DFT results

According to a thermal average over PBEsol's bands (fitted to HSE06's, with spin-orbit coupling), zinc telluride (ZnTe) (carriers: both) has an n-type conductivity effective mass from HSE06 bands of 0.122 m0 and a valence-band conductivity effective mass based on HSE06 bands of 0.492 m0.
At the DFT (r2SCAN) level, diaspore (AlO(OH)) (Pnma) shows a Pugh's ductility index (B/G) of 1.27, a speed of longitudinal sound waves of 9.67 km s⁻¹, a sound velocity v_T (shear mode) of 5.99 km s⁻¹, a v_m of 6.60 km s⁻¹, a Debye characteristic temperature of 1011 K and a lower limit of lattice thermal conductivity of 3.2 W/m-K. Experimentally, AlO(OH) (Pmn21) has a longitudinal speed of sound of 10.04 km/s (single crystal, 295 K, Brillouin scattering) and a transverse speed of sound of 6.41 km/s (single crystal, 295 K, Brillouin scattering).
At the r²SCAN+U level, Yb2Mn2O7 (Fd-3m, #227) shows an average Bader volume per Yb atom of 11.7 Å^3, an average Bader volume per Mn atom of 6.8 Å^3 and an average Bader volume per O atom of 11.7 Å^3.
At the r²SCAN+rVV10 with HSE06 band edges level, Sr vacancy in Sr4Se3S (P4/mmm) (site 1b at 0 0 0.5, in the growth that favours it most) shows a defect formation energy E^f for a mid-gap Fermi level of 1.18 eV.
At the DFT (r2SCAN) level, YPt2Al3 (P6/mmm, #191) shows a B_0 of 143 GPa.
According to DFT (r2SCAN), LaTa4O12 (Im-3m) has an electronic DOS at the Fermi energy of 0.20 per eV per atom.
According to r²SCAN+rVV10, Li2PmTl (Fm-3m, #225) (remark: 4f moments left out) has a magnetization M of 0.00 μB per atom.
At the BLYP level, Ti2TaNbN4 (I4/mmm, #139) shows a volume of 10.7 A^3/atom.
According to DFT (r2SCAN), the (10-10) surface of DyMgIn (P-62m) (ending in In over Dy) has a work function of 4.00 eV.
According to r²SCAN+rVV10 shifted to the HSE06 gap, TlTaO3 (P-31c) has a n_⊥c (λ = 589 nm) of 2.29 and an index of refraction along c at a wavelength of 589 nm of 2.24.
At the DFT (r2SCAN) level, Pt2TiAl (Pmmn, #59) shows an electronic DOS at the Fermi energy of 0.58 per eV per atom.
According to DFT (r2SCAN), a (010) slab of strontium arsenide (Sr3As2) (Immm, #71) (8.9 Å film) has a surface ionization energy of 3.15 eV.
At the r²SCAN with HSE06 band edges level, interstitial Al (Al_i) in aluminium selenide (Al2Se3) (Cc, #9) (remark: further charges may be stable) shows a ZPL (h⁺ capture at q = +2) of 1.70 eV, a relaxation energy E_rel (hole capture, initial charge +2) of 0.82 eV, an average phonon energy ⟨ħω⟩ for hole trapping at a defect of charge +2 of 26 meV, a lower-bound Huang-Rhys factor for capture of a hole by the defect with charge +2 of 31.3, a classical activation barrier to radiationless hole capture at a centre of charge +2 of 0.24 eV and a vertical emission energy for radiative hole capture by the +2 state of 0.88 eV.
According to r²SCAN + SOC, p-type transport in Zr3O3N2 (Cm, #8) has a thermopower S with 1e+18 carriers/cm³ at 900 K of 799 μV K⁻¹, a thermopower S with 1e+19 carriers/cm³ at 900 K of 600 μV K⁻¹, a thermopower S with 1e+20 carriers/cm³ at 900 K of 402 μV K⁻¹ and a thermopower S with 1e+21 carriers/cm³ at 900 K of 204 μV K⁻¹.
At the DFT (r2SCAN) level, K2Pd(OH)6 (R-3, #148) shows a ΔE_hull of 0.0 meV per atom, a cohesive energy of 3.63 eV per atom and a mass density of 3.20 g/cm³. In experiments on it, the density is 3.18 g/cm³ (X-ray density, X-ray diffraction).
According to hybrid DFT (HSE06), C4H12N2O8P2Zn2 (P-1, #2) has a calculated smallest valence-to-conduction band separation at the same k-point of 6.17 eV and a calculated band gap in the presence of spin-orbit coupling of 6.17 eV.
At the N12-SX level, the (110) surface of KPbF2Br (Cmcm) (10.8 Å film) (remark: doubtful: it includes the strain energy of another functional's geometry) shows a surface formation energy of 0.25 J m-2.
At the DFT (r2SCAN) level, Sr2AgAu6Al (C2/m, #12) shows an average Bader volume per Sr atom of 20.3 Å^3, an average Bader volume per Ag atom of 21.5 Å^3, an average Bader volume per Au atom of 27.8 Å^3 and an average Bader volume per Al atom of 7.3 Å^3.
At the rVV10 level, Cr4SeS7 (Cm) shows a B_0 of 52 GPa.
According to DFT (r2SCAN), Zr2InN (R-3m, #166) has a SC gap of 0.13 meV, a λ_L of 61 nm, a ξ of 550 nm, an electronic heat capacity coefficient renormalised by electron-phonon coupling of 5.6 mJ/(K² mol of formula units), a N_↑(E_F) + N_↓(E_F) of 0.41 per eV per atom and a plasma energy ħω_p of 3.9 eV.
According to DFT (r2SCAN), La3Ir2Pd2Sn4 (Immm, #71) has an abs. cross section per particle volume (small sphere in water, 400–700 nm) of 16 μm²/μm³ and an abs. cross section per particle volume (small sphere in water, 700–1350 nm) of 6.7 μm²/μm³.
According to r²SCAN+rVV10, Cu3VS3 (C2/m, #12) has a volume of 15.9 A^3/atom.
At the DFT (PBEsol) level, Sr2Pd2Mn2SiGe3 (C2, #5) shows a magnetization M of 0.61 μB per atom.
According to DFT (r2SCAN), Cu2ZnGeS3Te (P1, #1) (P1 order with 42% unlike pairs) has an E_form of -0.44 eV per atom.